DFT results

C10H12I2N2 [P-1, no. 2] | r2SCAN+rVV10 | 2p-projected electron count per C site in the occupied bands 2.8 | normalized first moment of the occupied C 2p projected density of states about the VBM -5.26 eV | 1s-projected electron count per H site in the occupied bands 0.6 | normalized first moment of the occupied H 1s projected density of states about the VBM -7.13 eV | 2p-projected electron count per N site in the occupied bands 3.9 | normalized first moment of the occupied N 2p projected density of states about the VBM -8.87 eV
Ba2ZnTeSe5 [Cmc21] | r2SCAN+rVV10 shifted to the HSE06 gap | calculated E_onset − Eg 0.57 eV | direct absorption onset at α = 10 μm⁻¹ 2.00 eV | direct contribution to the absorption coefficient at 589 nm 18 per μm | ideal PCE at 0.5 μm absorber thickness (direct transitions only) 19.6 %
Au3F8 [P21/c], (010) surface, ending in F over Au | r2SCAN+rVV10 | sphere-integrated magnetic moment of the topmost gold atoms 0.01 μ_B
C11H19NO5 [P2_1, no. 4] | r2SCAN+rVV10 | 2p-projected electron count per N site in the occupied bands 3.5 | normalized first moment of the occupied N 2p projected density of states about the VBM -4.72 eV
LiAgCu [Imm2, no. 44] | SOGGA | enthalpy of formation -0.01 eV per atom
Bi3GaO6 [Cmc2_1, no. 36] | r2SCAN + spin-orbit coupling | spin-orbit-induced spin splitting in the valence band 4 meV | conduction-band spin splitting 380 meV
ordered K3AuSe1.5S0.5 [R3, no. 146] | r2SCAN+D3(BJ)-ATM (remark: doubtful: it includes the strain energy of another functional's geometry) | enthalpy of formation -1.14 eV per atom
Ba2YCu4O8 (Y124) | r2SCAN meta-GGA | phonon free energy Fph(50 K) 52 meV per atom | phonon free energy Fph(100 K) 50 meV per atom | phonon free energy Fph(200 K) 38 meV per atom | phonon free energy Fph(298 K) 17 meV per atom | phonon free energy Fph(600 K) -86 meV per atom | phonon free energy Fph(1000 K) -279 meV per atom
Ba4PN [P2/m, no. 10] | r2SCAN+rVV10 | number of electrons outside the atoms per formula unit 0.28
Ca2Rh3GaSi4 [P-4m2, no. 115] | r2SCAN meta-GGA | reflectance trough wavelength 460 nm | R at the reflectance dip 40 %
sekaninaite (Fe2Al4Si5O18) | r2SCAN+U | enthalpy of formation -2.99 eV per atom; vs experimental value: formation enthalpy = -2019.7 kcal/mol (ferrocordierite)
Rb2KVF6 [C2/m, no. 12] | r2SCAN+U | volume 17.4 Å³/atom; vs experimental value: Rb2KVF6 (Fm-3m): volume = 17.36 Å³/atom (diffraction)
chalcopyrite AgGaSe2, iridium atom occupying a silver lattice site (Ir_Ag), 1 in 8 | r2SCAN meta-GGA | lattice parameter along the a axis 6.006 Å | cell parameter along the c axis 10.92 Å | average nearest-neighbor distance at the 4-coordinate dopant site 2.447 Å | relative change in volume per atom -1.024 %
Co3NiAl8 [Pm-3m, no. 221] | HSE06 hybrid DFT | calculated electronic band gap 0.00 eV
SnPt2MoS8 [P2/m, no. 10], on the lattice of SnPt2MoSe8 | DFT-LDA | N(E) within ~0.4 eV of EF 0.361 states/eV per atom
MnSn2 [I4/mcm, no. 140] | HSE06 hybrid DFT | local spin moment on Mn 4.13 μ_B; vs experimental value: ordered moment = 2.33 μB (for Mn, neutron diffraction)